CsRbP2H4 (Pm)
functional: DFT-HSE06
calculated VBM–CBM gap: 2.87 eV

NaTl-type LiCd (Fd-3m)
functional: PW91
calculated VBM–CBM gap: 0.00 eV

TiTc2Al (Fm-3m)
functional: DFT-r2SCAN
calculated VBM–CBM gap: 0.00 eV

orthorhombic CrH₂ORb (Ama2)
functional: DFT-r2SCAN
calculated VBM–CBM gap: 1.55 eV

rhombohedral YOF (R-3m)
functional: WC
calculated VBM–CBM gap: 4.97 eV
lab value: band gap 7.2 eV (powder)

monoclinic Ca₂CrNbO₆ (P2₁/c)
functional: DFT-PBE
calculated VBM–CBM gap: 1.10 eV

orthorhombic AgAsClIn (I2₁2₁2₁), +1% biaxial strain in the (001) plane
functional: HSE06@PBE
calculated VBM–CBM gap: 0.91 eV

tetragonal B₂CNi₂Sc (I4/mmm)
functional: DFT-r2SCAN
calculated VBM–CBM gap: 0.00 eV
lab value: band gap 0 eV (a metal, no gap)

Mo4PtB4 (P2221)
functional: DFT-PBE
calculated VBM–CBM gap: 0.00 eV

tetragonal O₆PaRa₂Y (I4/m)
functional: TASK
calculated VBM–CBM gap: 4.21 eV

cubic CrF₆InTl₂ (Fm-3m)
functional: r2SCAN+U
calculated VBM–CBM gap: 2.29 eV

trigonal BaGaHSi (P3m1)
functional: HSE06@PBE
calculated VBM–CBM gap: 0.88 eV